{"formula": "Mg(OH)F", "sg": "Pnma", "xc": "AMSET without the carriers' screening of phonons (r2SCAN's bands fitted to HSE06's, with spin-orbit coupling)", "AMSET-calculated hole mobility μh at 600 K [cm²/Vs]": 1, "AMSET power factor S²σ at optimal hole doping at 600 K [μW/(cm K²)]": 1.7, "AMSET-predicted Seebeck coefficient α at nh = 10¹⁹ cm⁻³ and T = 600 K [uV/K]": 508, "dimensionless figure of merit at 600 K, optimized over hole concentration, for an assumed phonon thermal conductivity": 0.10, "AMSET-calculated p-type mobility at 600 K along the axis with the second-highest mobility [cm²/Vs]": 0.0, "polar optical phonon scattering rate of holes in the pure crystal at 600 K [per ps]": 716.9}
{"formula": "La3ZrAs4", "sg": "Cmmm", "xc": "r2SCAN+rVV10", "σ_abs/V for a small spherical nanoparticle in water at λ = 400–700 nm [μm²/μm³]": 12, "σ_abs/V for a small spherical nanoparticle in water at λ = 700–1350 nm [μm²/μm³]": 4.3}
{"formula": "ordered Hg0.25Zn0.75O", "sg": "Pmn2_1", "case": "Au interstitial", "xc": "r²SCAN", "remark": "may include the filling of a band, with the framework broken", "E_bind (single Au interstitial) [eV]": -2.38}
{"formula": "praseodymium oxytelluride", "sg": "I4/mmm", "case": "Te monovacancy", "xc": "r2SCAN with HSE06 band edges", "remark": "further charges may be stable", "unpaired electron number in the q = +2 state": 0.00, "unpaired electron number in the q = +1 state": 1, "unpaired electron number in the q = 0 state": 0.00}
{"formula": "4H-Au", "sg": "P63/mmc", "xc": "r²SCAN", "5d orbital population per Au atom (occupied states)": 9.8, "Au 5d-band center vs. EF (occupied states) [eV]": -4.26}
{"formula": "Co14NiGe", "sg": "Amm2", "xc": "r2SCAN + SOC", "orbital magnetic moment of nickel with spins along c [μB]": 0.027}
{"formula": "chalcopyrite silver aluminium telluride", "xc": "revM06", "average volume per atom [A^3/atom]": 30.8, "observed": "volume = 29.31 Å³/atom (diffraction)"}
{"formula": "Ba2H3Br", "sg": "P-3m1", "case": "free carriers (electrons)", "xc": "r2SCAN + SOC", "Seebeck coefficient S at T = 600 K and doping concentration 1e+18 cm⁻³ [uV/K]": -619, "Seebeck coefficient S at T = 600 K and doping concentration 1e+19 cm⁻³ [uV/K]": -421, "Seebeck coefficient S at T = 600 K and doping concentration 1e+20 cm⁻³ [uV/K]": -230, "Seebeck coefficient S at T = 600 K and doping concentration 1e+21 cm⁻³ [uV/K]": -88}